First-principles data

Compound	Space group	Case	Functional	Remark	Result	expt.
Yb2(C2O4)(HPO3)2·4H2O	P-1	-	HSE	-	theoretical lowest direct bandgap 4.69 eV	-
orthorhombic Br11 Cs1 Nb4	Pmma	-	r²SCAN+rVV10	-	theoretical lowest direct bandgap 0.50 eV	-
monoclinic Ga1 O5 V2	C2/c	-	HSE	-	theoretical lowest direct bandgap 2.09 eV	-
cubic Co1 Cu2 O4	Fd-3m	-	HSE	-	theoretical lowest direct bandgap 1.80 eV	-
paratellurite (TeO2)	-	using the r²SCAN-relaxed structure	DD-RSH-CAM with spin-orbit coupling	-	theoretical lowest direct bandgap 4.85 eV	smallest direct gap = 3.79 eV (alpha-TeO2 (paratellurite), powder, diffuse reflectance spectroscopy)
cubic Br15 C1 Pa6	Im-3m	-	r²SCAN+rVV10	-	theoretical lowest direct bandgap 0.51 eV	-
rock-salt RbCl	Fm-3m	based on the r²SCAN-rVV10 crystal structure	HSE	-	theoretical lowest direct bandgap 6.35 eV	band gap = 8.2 eV (rocksalt, 80 K, direct, Γ15(3/2)-Γ1 interband threshold, optical absorption)
K3Na3LiAl3Ge2O12	P1	-	HSE	-	theoretical lowest direct bandgap 4.72 eV; theoretical energy gap including spin-orbit interaction 4.70 eV	-
triclinic C1 Cl18 Li1 W6	P1	-	HSE	-	theoretical lowest direct bandgap 1.06 eV	-
monoclinic Bi2 Co1 O6 Ti1	P21/c	-	HSE	-	theoretical lowest direct bandgap 3.17 eV; theoretical energy gap including spin-orbit interaction 2.82 eV	-
triclinic B2 Mo1 O6	P1	-	HSE	-	theoretical lowest direct bandgap 4.18 eV	-
orthorhombic Bi2 O6 W1	Pca21	-	GGA-PBEsol	-	theoretical lowest direct bandgap 2.03 eV	-
monoclinic K1 Li1 O2 Zn1	C2/m	-	HSE	-	theoretical lowest direct bandgap 3.96 eV; theoretical energy gap including spin-orbit interaction 3.95 eV	-
orthorhombic Cu1 F8 Na1 Ni2	Cmmm	-	HSE	-	theoretical lowest direct bandgap 1.70 eV	-
rhombohedral Ba3 Ir2 O9	R-3c	-	HSE	-	theoretical lowest direct bandgap 2.35 eV; theoretical energy gap including spin-orbit interaction 2.13 eV	-
rhombohedral Au1 O3 Ta1	R3c	-	r²SCAN+rVV10	-	theoretical lowest direct bandgap 1.60 eV	-
triclinic C4H14MoN2S4	P-1	-	HSE	-	theoretical lowest direct bandgap 2.90 eV; theoretical energy gap including spin-orbit interaction 2.86 eV	-
trigonal Br6 Ca1 Er1 Rb1	P-31c	-	HSE	4f levels left out	theoretical lowest direct bandgap 6.01 eV	-
NaCoScCl6	P-31c	-	r²SCAN+U	-	theoretical lowest direct bandgap 3.42 eV	-
orthorhombic Cl1 N1 Zn2	Pna21	-	HSE	-	theoretical lowest direct bandgap 3.61 eV; theoretical energy gap including spin-orbit interaction 3.61 eV	band gap = 3.21 eV
trigonal Mn1 O6 Rh1 V1	P-31c	-	HSE	-	theoretical lowest direct bandgap 1.75 eV	-
rhombohedral C20H13I	R-3	-	r²SCAN+rVV10	-	theoretical lowest direct bandgap 3.26 eV; theoretical energy gap including spin-orbit interaction 3.27 eV	-
monoclinic Ge3 Na2 P3	C2/m	-	r²SCANh	-	theoretical lowest direct bandgap 2.08 eV; density 3.07 g/cm3; formation energy with respect to competing phases 38 meV atom⁻¹	-
orthorhombic B2 P2 Rb2 S9	Pmn21	-	HSE	-	theoretical lowest direct bandgap 3.51 eV; theoretical energy gap including spin-orbit interaction 3.50 eV	-